Calculated properties

r2SCAN+rVV10 predicts that RbAuUSe2S (C2/m) has a ΔE_f of -1.3 eV per atom. DFT-r2SCAN predicts that MnPt8Zn2 (#12) has a ΔE_f of -0.4 eV per atom. DFT-r2SCAN predicts that Tc3Ni (#194) has a ΔE_f of -0.1 eV per atom. DFT-r2SCAN predicts that Si3Sb4 (#215) has a ΔE_f of 0.2 eV per atom. DFT-r2SCAN gives AgIn3As2Se2 (P-4m2) a ΔE_f of -0.5 eV per atom. AM05 predicts that Mo2TaVC2 (#8) (remark: doubtful: it includes the strain energy of another functional's geometry) has a ΔE_f of -0.3 eV per atom. DFT-PBEsol gives ordered Mg0.5Hg0.5O (#166) a ΔE_f of -1.6 eV per atom. r2SCAN+rVV10 gives KIn2TaCl8 (#2) a ΔE_f of -1.5 eV per atom. DFT-r2SCAN predicts that CuAu7Ga2Sb2 (#139) has a ΔE_f of 0.0 eV per atom. r2SCAN+rVV10 predicts that ScNbSe4 (P-1) (no spin) has a ΔE_f of -1.2 eV per atom. HSE06+D3 predicts that CdBeS2 (#122) has a ΔE_f of -0.9 eV per atom. DFT-r2SCAN gives Mg14TiCu (P-6m2) a ΔE_f of 0.1 eV per atom. DFT-r2SCAN gives La3AuZn3 (#44) a ΔE_f of -0.5 eV per atom. DFT-r2SCAN gives Mg2HfZn6 (#71) a ΔE_f of -0.1 eV per atom. DFT-r2SCAN predicts that Ti4SnC2As (#187) has a ΔE_f of -0.9 eV per atom. r2SCAN+U gives Ca2CoO4 (Immm) a ΔE_f of -2.3 eV per atom. r2SCAN+U gives alpha-Na2CuP2O7 a ΔE_f of -2.3 eV per atom. DFT-r2SCAN gives ScTaNb2C4 (#10) a ΔE_f of -0.8 eV per atom. SCAN predicts that AuCu3-type TmIn3 has a ΔE_f of -0.5 eV per atom. DFT-PBEsol gives Mn3Ag11 (#12) a ΔE_f of 0.1 eV per atom. r2SCAN+rVV10 predicts that Cs2KTlO3 (#12) has a ΔE_f of -1.3 eV per atom. r2SCAN+rVV10 predicts that Ag3AuCl8 (#12) has a ΔE_f of -0.6 eV per atom. rev-vdW-DF2 predicts that TiFe (Pm-3m) has a ΔE_f of -0.5 eV per atom. Measurements on it find a formation enthalpy of -45 kJ/mol (at 298 K, by solution calorimetry). r2SCAN+rVV10 gives RbGeCl5 (#44) a ΔE_f of -1.4 eV per atom. r2SCAN+U predicts that NaCeCdCl6 (#163) has a ΔE_f of -2.1 eV per atom. DFT-HSE06 gives Pb2Hg2Se3Te (#156) a ΔE_f of -0.3 eV per atom. DFT-r2SCAN predicts that YRh2In2 (#11) has a ΔE_f of -0.6 eV per atom. DFT-r2SCAN predicts that LiPt (#187) has a ΔE_f of -0.6 eV per atom. r2SCAN+U+rVV10 gives CoFeCl4 (#112) a ΔE_f of -1.1 eV per atom. DFT-r2SCAN predicts that HfTaFe2 (Fm-3m) has a ΔE_f of -0.1 eV per atom. DFT (LDA) predicts that cadmium metasilicate (#14) has a ΔE_f of -2.4 eV per atom. When it is measured, the formation enthalpy is -2.465 eV/atom (monoclinic, 298 K). DFT-r2SCAN predicts that AgCu2AsSe4 (#121) has a ΔE_f of -0.2 eV per atom.